[r²SCAN+rVV10] La4NiSe3 (P2/c): distance to the convex hull = 43 meV per atom, cohesive energy Ec = 5.47 eV per atom, DOS at the Fermi level = 0.50 per eV per atom, Sommerfeld parameter γ from the bare DOS at EF = 9.36 mJ/(mol K²), crystal density = 6.35 g cm⁻³
[r2SCAN] PbRh3O6 (Cmmm): distance to the convex hull = 11 meV per atom, cohesive energy Ec = 4.63 eV per atom, DOS at the Fermi level = 0.28 per eV per atom, Sommerfeld parameter γ from the bare DOS at EF = 6.6 mJ/(mol K²), crystal density = 8.71 g cm⁻³, SOC-corrected formation energy = -0.986 eV per atom
[r2SCAN] LiPd2Sn2 (P-3m1): distance to the convex hull = 0.0 meV per atom, cohesive energy Ec = 3.82 eV per atom, DOS at the Fermi level = 0.26 per eV per atom, Sommerfeld parameter γ from the bare DOS at EF = 3.10 mJ/(mol K²), crystal density = 8.07 g cm⁻³, SOC-corrected formation energy = -0.555 eV per atom
[r2SCAN] Y6Ru5Pd (Immm): distance to the convex hull = 22 meV per atom, cohesive energy Ec = 5.44 eV per atom, DOS at the Fermi level = 0.53 per eV per atom, Sommerfeld parameter γ from the bare DOS at EF = 14.9 mJ/(mol K²), crystal density = 8.01 g cm⁻³
[r2SCAN] YNiCuSi2 (I-4m2): distance to the convex hull = 6 meV per atom, cohesive energy Ec = 5.15 eV per atom, DOS at the Fermi level = 0.36 per eV per atom, Sommerfeld parameter γ from the bare DOS at EF = 4.25 mJ/(mol K²), crystal density = 5.86 g cm⁻³
[r²SCAN+rVV10] La3GaO (Pm-3m): distance to the convex hull = 1 meV per atom, cohesive energy Ec = 5.27 eV per atom, DOS at the Fermi level = 0.54 per eV per atom, Sommerfeld parameter γ from the bare DOS at EF = 6.30 mJ/(mol K²), crystal density = 6.73 g cm⁻³
[r2SCAN] CaFeTa2N4 (Cmcm): distance to the convex hull = 123 meV per atom, cohesive energy Ec = 6.32 eV per atom, DOS at the Fermi level = 0.09 per eV per atom, Sommerfeld parameter γ from the bare DOS at EF = 1.76 mJ/(mol K²), crystal density = 9.57 g cm⁻³, SOC-corrected formation energy = -1.091 eV per atom
[r2SCAN] Y8C3OS4 (R-3m): distance to the convex hull = 11 meV per atom, cohesive energy Ec = 6.26 eV per atom, DOS at the Fermi level = 0.21 per eV per atom, Sommerfeld parameter γ from the bare DOS at EF = 7.8 mJ/(mol K²), crystal density = 4.99 g cm⁻³
[r2SCAN] Ti5Zn2Ga (I4/mmm): distance to the convex hull = 12 meV per atom, cohesive energy Ec = 3.94 eV per atom, DOS at the Fermi level = 0.64 per eV per atom, Sommerfeld parameter γ from the bare DOS at EF = 12.08 mJ/(mol K²), crystal density = 5.76 g cm⁻³
[r2SCAN] MnAu4Zn7 (P-1): distance to the convex hull = 41 meV per atom, cohesive energy Ec = 2.44 eV per atom, DOS at the Fermi level = 0.27 per eV per atom, Sommerfeld parameter γ from the bare DOS at EF = 7.6 mJ/(mol K²), crystal density = 11.76 g cm⁻³, SOC-corrected formation energy = -0.185 eV per atom
[r²SCAN+rVV10] GaTh5Se4 (I4/m): distance to the convex hull = 5 meV per atom, cohesive energy Ec = 6.09 eV per atom, DOS at the Fermi level = 0.59 per eV per atom, Sommerfeld parameter γ from the bare DOS at EF = 13.9 mJ/(mol K²), crystal density = 9.66 g cm⁻³, SOC-corrected formation energy = -1.524 eV per atom
[r2SCAN] Mn2Pt9Ga (P4/mmm): distance to the convex hull = 11 meV per atom, cohesive energy Ec = 5.53 eV per atom, DOS at the Fermi level = 0.75 per eV per atom, Sommerfeld parameter γ from the bare DOS at EF = 21.1 mJ/(mol K²), crystal density = 17.92 g cm⁻³, SOC-corrected formation energy = -0.466 eV per atom
[r2SCAN] Ti6IrTe2 (P-62m): distance to the convex hull = 73 meV per atom, cohesive energy Ec = 5.01 eV per atom, DOS at the Fermi level = 0.76 per eV per atom, Sommerfeld parameter γ from the bare DOS at EF = 16.20 mJ/(mol K²), crystal density = 7.56 g cm⁻³, SOC-corrected formation energy = -0.591 eV per atom
[r2SCAN] Hf6FeRu5 (Immm): distance to the convex hull = 18 meV per atom, cohesive energy Ec = 6.93 eV per atom, DOS at the Fermi level = 0.21 per eV per atom, Sommerfeld parameter γ from the bare DOS at EF = 5.9 mJ/(mol K²), crystal density = 13.56 g cm⁻³, SOC-corrected formation energy = -0.744 eV per atom
[r2SCAN] HfCo3Ga2 (Cmmm): distance to the convex hull = 63 meV per atom, cohesive energy Ec = 4.67 eV per atom, DOS at the Fermi level = 0.31 per eV per atom, Sommerfeld parameter γ from the bare DOS at EF = 4.32 mJ/(mol K²), crystal density = 10.46 g cm⁻³, SOC-corrected formation energy = -0.308 eV per atom
[r²SCAN+rVV10] AgIn5Te8 (F-43m): distance to the convex hull = 62 meV per atom, cohesive energy Ec = 2.94 eV per atom, DOS at the Fermi level = 0.04 per eV per atom, Sommerfeld parameter γ from the bare DOS at EF = 1.4 mJ/(mol K²), crystal density = 6.19 g cm⁻³, SOC-corrected formation energy = -0.336 eV per atom; vs measured: AgIn5Te8 (P-42m): formation enthalpy -507.1 kJ/mol (powder, 298 K, solid-state EMF at 420-489 K)
[r2SCAN] Y2Au2Pb (P42/mnm): distance to the convex hull = 3 meV per atom, cohesive energy Ec = 4.45 eV per atom, DOS at the Fermi level = 0.28 per eV per atom, Sommerfeld parameter γ from the bare DOS at EF = 3.35 mJ/(mol K²), crystal density = 10.82 g cm⁻³, SOC-corrected formation energy = -0.892 eV per atom
[r²SCAN+U] AgMn2SnCl8 (P2/m): distance to the convex hull = 74 meV per atom, DOS at the Fermi level = 0.06 per eV per atom, Sommerfeld parameter γ from the bare DOS at EF = 1.7 mJ/(mol K²), crystal density = 3.53 g cm⁻³, SOC-corrected formation energy = -1.228 eV per atom
[r2SCAN] Zr5CuZn4 (P4/mmm): distance to the convex hull = 21 meV per atom, cohesive energy Ec = 4.09 eV per atom, DOS at the Fermi level = 0.67 per eV per atom, Sommerfeld parameter γ from the bare DOS at EF = 15.9 mJ/(mol K²), crystal density = 7.16 g cm⁻³
[r2SCAN] TiNbGe2Sb2 (P4mm): distance to the convex hull = 0.0 meV per atom, cohesive energy Ec = 4.41 eV per atom, DOS at the Fermi level = 0.33 per eV per atom, Sommerfeld parameter γ from the bare DOS at EF = 4.62 mJ/(mol K²), crystal density = 7.73 g cm⁻³, SOC-corrected formation energy = -0.415 eV per atom
[r2SCAN] Na3Mn2ScSe6 (C2/m): distance to the convex hull = 20 meV per atom, cohesive energy Ec = 3.67 eV per atom, DOS at the Fermi level = 0.38 per eV per atom, Sommerfeld parameter γ from the bare DOS at EF = 10.7 mJ/(mol K²), crystal density = 4.40 g cm⁻³
[r2SCAN] Ni14PtAl (Amm2): distance to the convex hull = 50 meV per atom, cohesive energy Ec = 4.75 eV per atom, DOS at the Fermi level = 1.07 per eV per atom, Sommerfeld parameter γ from the bare DOS at EF = 40.3 mJ/(mol K²), crystal density = 9.81 g cm⁻³, SOC-corrected formation energy = -0.098 eV per atom
[r2SCAN] YZn17Al (R3m): distance to the convex hull = 38 meV per atom, cohesive energy Ec = 1.83 eV per atom, DOS at the Fermi level = 0.22 per eV per atom, Sommerfeld parameter γ from the bare DOS at EF = 9.9 mJ/(mol K²), crystal density = 6.97 g cm⁻³
[r2SCAN] CdCr4Se8 (F-43m): distance to the convex hull = 43 meV per atom, cohesive energy Ec = 3.44 eV per atom, DOS at the Fermi level = 0.19 per eV per atom, Sommerfeld parameter γ from the bare DOS at EF = 5.7 mJ/(mol K²), crystal density = 5.42 g cm⁻³
[r2SCAN] La8CuSn2 (C2/m): distance to the convex hull = 32 meV per atom, cohesive energy Ec = 4.21 eV per atom, DOS at the Fermi level = 0.96 per eV per atom, Sommerfeld parameter γ from the bare DOS at EF = 25.0 mJ/(mol K²), crystal density = 6.61 g cm⁻³, SOC-corrected formation energy = -0.405 eV per atom
[r2SCAN] CoZn15 (P-6m2): distance to the convex hull = 35 meV per atom, cohesive energy Ec = 1.68 eV per atom, DOS at the Fermi level = 0.22 per eV per atom, Sommerfeld parameter γ from the bare DOS at EF = 8.3 mJ/(mol K²), crystal density = 7.89 g cm⁻³
[r2SCAN] Zr2Ni2Zn3 (C2/m): distance to the convex hull = 0.0 meV per atom, cohesive energy Ec = 4.00 eV per atom, DOS at the Fermi level = 0.58 per eV per atom, Sommerfeld parameter γ from the bare DOS at EF = 9.52 mJ/(mol K²), crystal density = 7.75 g cm⁻³
[r2SCAN] BaCaCu2P2 (P-3m1): distance to the convex hull = 5 meV per atom, cohesive energy Ec = 4.05 eV per atom, DOS at the Fermi level = 0.15 per eV per atom, Sommerfeld parameter γ from the bare DOS at EF = 2.16 mJ/(mol K²), crystal density = 4.90 g cm⁻³
[r2SCAN] La2Pd6BSb (R-3m): distance to the convex hull = 27 meV per atom, cohesive energy Ec = 4.91 eV per atom, DOS at the Fermi level = 0.27 per eV per atom, Sommerfeld parameter γ from the bare DOS at EF = 6.5 mJ/(mol K²), crystal density = 8.95 g cm⁻³, SOC-corrected formation energy = -0.787 eV per atom
[r2SCAN] V3RuRh4 (Amm2): distance to the convex hull = 32 meV per atom, cohesive energy Ec = 5.63 eV per atom, DOS at the Fermi level = 0.76 per eV per atom, Sommerfeld parameter γ from the bare DOS at EF = 14.40 mJ/(mol K²), crystal density = 10.25 g cm⁻³
[r2SCAN] BaYPt2Ga2 (P-3m1): distance to the convex hull = 38 meV per atom, cohesive energy Ec = 4.89 eV per atom, DOS at the Fermi level = 0.56 per eV per atom, Sommerfeld parameter γ from the bare DOS at EF = 7.92 mJ/(mol K²), crystal density = 9.00 g cm⁻³, SOC-corrected formation energy = -1.009 eV per atom
[r2SCAN] LaRu2SiP (I4mm): distance to the convex hull = 0.0 meV per atom, cohesive energy Ec = 5.99 eV per atom, DOS at the Fermi level = 0.46 per eV per atom, Sommerfeld parameter γ from the bare DOS at EF = 5.40 mJ/(mol K²), crystal density = 7.61 g cm⁻³